compound & symmetry & system & expt. & functional & remark & result \\
\hline
CaZr(SO4)3 & R3c & Ca vacancy & - & r²SCAN with HSE06 band edges & - & 300 K emission peak width (FWHM) for capture of a CBM electron by the -1 charge state 0.97 eV \\
InTe & R3m, #160 & - & InTe (I4/mcm): band gap = 0.22 eV (polycrystal, optical absorption) & HSE06 hybrid DFT & - & calculated direct band gap 1.02 eV \\
KAuAsS₃ & C2/m, #12 & - & - & HSE06 hybrid DFT & - & calculated VBM–CBM gap 1.84 eV \\
Cu2ZnSiSSe3 & Cm & +0.8% biaxial strain in the (001) plane & - & r2SCAN meta-GGA & without LO-TO splitting & maximum zone-center phonon frequency (no LO-TO splitting) 450 cm^-1 \\
HgIn2ThI6 & R3 & - & - & r²SCAN+rVV10 & - & Hg 5d electron count per atom (filled states) 10; centre of gravity of the occupied Hg 5d states with respect to the top of the valence band -5.14 eV; In 5s electron count per atom (filled states) 1.9; centre of gravity of the occupied In 5s states with respect to the top of the valence band -3.03 eV; In 5p electron count per atom (filled states) 1.0; Th 6d electron count per atom (filled states) 2.3 \\
LaRuGe & P21/c & - & - & r2SCAN meta-GGA & - & shear modulus μ 34 GPa; elastic modulus 89 GPa \\
Ca3YMn4O12 & Pm & - & - & HSE06 hybrid DFT & - & calculated band gap in one spin channel 4.08 eV \\
InGa₄AlP₆ & Pmm2, #25 & under uniaxial strain of +3% in the [001] direction & - & r2SCAN meta-GGA & - & direction-averaged hole mass mh (harmonic mean) 0.249 mₑ; energy relative to the unstrained structure 5.721 meV/atom; σ_uniaxial (tensile > 0) 3.027 GPa \\
spinel Y₂MgS₄ & Fd-3m, #227 & Yᵢ, growth conditions giving the lowest defect formation energy & - & r²SCAN with HSE06 band edges & further charges may be stable & midgap formation energy -1.62 eV \\
Er₂Cu(SO₄)₂(TeO₃)₂ & P-1, #2 & - & - & r2SCAN meta-GGA & - & mean Er on-site force constant 209 N/m; mean Cu on-site force constant 206 N/m; mean Te on-site force constant 464 N/m; mean S on-site force constant 1234 N/m; mean O on-site force constant 304 N/m \\
C49 HfGe₂ & - & (0 0 1) surface, top layer half a layer of HfGe₂, then HfGe₂ & - & r2SCAN meta-GGA & - & surface energy 1.18 J/m^2 \\
LaW2As5 & P21 & - & - & r²SCAN+rVV10 & - & crystal density 8.61 g/cm3; formation energy ΔEcp relative to the most competing phases 114 meV/atom; E_coh 4.97 eV atom⁻¹; N(EF) 0.19 per eV per atom \\
SrAgSCl & P4/nmm, #129 & under uniaxial strain of -2.4% in the [001] direction & - & r2SCAN meta-GGA & - & lowest optical phonon frequency at Γ (imaginary shown as negative) 34.89 cm^-1; average ε∞ 5.116; static refractive index n(0) averaged over directions 2.262 \\
a-(SnO₂)₀.₅₇₆(In₂O₃)₀.₁₃(HfO₂)₀.₁₉₂(ZnO)₀.₁₀₂ & - & - & - & r²SCAN+rVV10 & a learned potential made the glass & volumetric mass density 7.04 g/cm3 \\
ZnTe(110)/AlGaAs₂(001) [zincblende (100)] heterojunction & - & - & - & r²SCAN+rVV10 with HSE06 band edges & - & band offset VBM(ZnTe) − VBM(AlGaAs₂) -0.17 eV; band offset CBM(ZnTe) − CBM(AlGaAs₂) 0.11 eV \\
K2Cd2PuTe4 & C2/m & - & - & r²SCAN+rVV10 & - & EFG tensor eigenvalue Vzz for K 0.25 ×10²¹ V/m²; (Vxx − Vyy)/Vzz at the K site 0.10; magnitude of CQ(K) 0.369 MHz; highest nuclear quadrupole resonance frequency of potassium 0.185 MHz; EFG tensor eigenvalue Vzz for Cd -4.67 ×10²¹ V/m²; (Vxx − Vyy)/Vzz at the Cd site 0.59 \\
BaMgAg₂Ta₂O₈ & P-3, #147 & - & - & DFT (PBEsol) & - & Voigt–Reuss–Hill shear modulus 30.13 GPa; E_Hill 81.43 GPa; c11 147.3 GPa; c12 94.13 GPa; c13 54.15 GPa \\
ordered SnSe₁.₅S₀.₅ & Pm, #6 & - & - & r²SCAN+rVV10 & - & avg. Bader charge (Sn) 1.45 e; avg. Bader charge (Se) -0.68 e; avg. Bader charge (S) -0.85 e \\
NbMo₃ & Fm-3m, #225 & - & - & DFT (PBEsol) & - & electronic DOS in a window of about ±0.2 eV centered on the Fermi energy 0.528 states/eV per atom; mean carrier speed at the Fermi energy 6.822 10⁵ m/s; Voigt–Reuss–Hill shear modulus 111.2 GPa; E_Hill 291.4 GPa; c11 461.0 GPa; c12 153.0 GPa \\
C9H10ClNO & P-1 & - & - & r²SCAN+rVV10 & - & elastic tensor component C44 5.1 GPa; elastic tensor component C55 5.8 GPa; elastic tensor component C66 7.1 GPa; elastic tensor component C14 -0.9 GPa; elastic tensor component C15 0.1 GPa; elastic tensor component C16 5.7 GPa \\
BaSr₂AlO₄F & I4/mcm, #140 & (1 1 2) surface, top layer half a layer of Ba₂Sr₂O₂, then 2 O, from the bulk band edges & - & HSE06 hybrid DFT & - & surface ionization energy 3.55 eV \\
BaPdGaAl & R3m, #160 & - & - & r2SCAN meta-GGA & - & bulk resistivity times mean free path along the axis where the product is largest 31.2 ×10⁻¹⁶ Ω m²; transport spin polarisation 5 % \\
tetragonal ZnP₂ & - & - & - & r2SCAN meta-GGA & - & Kurtz–Perry effective second-harmonic generation coefficient dKP 0.00 pm/V; largest second-harmonic generation d coefficient for all-parallel polarisations 0.00 pm/V \\
MnPtO₄ & Cmmm, #65 & - & - & HSE06 hybrid DFT & - & calculated VBM–CBM gap 0.21 eV \\